Calculated properties

Crystal & Symmetry & Case & Method & Result & experiment \\
\hline
MgB2C2 & Pnnm & - & HSE06 & calculated direct band gap 2.62 eV & - \\
sulvanite-type Cu3TaS4 & P-43m & - & HSE06 & calculated direct band gap 3.44 eV; calculated band gap with SOC 2.89 eV; calculated direct band gap with SOC 3.42 eV & band gap = 2.75 eV (powder, optical measurement) \\
tetragonal BiOCl & P4/nmm & on the r2SCAN+rVV10 structure & QSGW & calculated direct band gap 5.23 eV & smallest direct gap = 3.5 eV (298 K, optical absorption) \\
ZnSeO3 & C2/m & - & r2SCAN+rVV10 & calculated direct band gap 3.74 eV & - \\
NaOs2F11 & I4/mcm & - & r2SCAN & calculated direct band gap 1.91 eV; calculated band gap with SOC 1.65 eV & - \\
Be2Sn2AsP3 & C2 & - & HSE06 & calculated direct band gap 1.62 eV; calculated band gap with SOC 1.45 eV & - \\
HgRuCl6 & C2/m & - & HSE06 & calculated direct band gap 2.15 eV & - \\
BiBeF5 & C2/c & - & HSE06 & calculated direct band gap 5.86 eV; calculated band gap with SOC 4.73 eV; calculated direct band gap with SOC 4.73 eV & - \\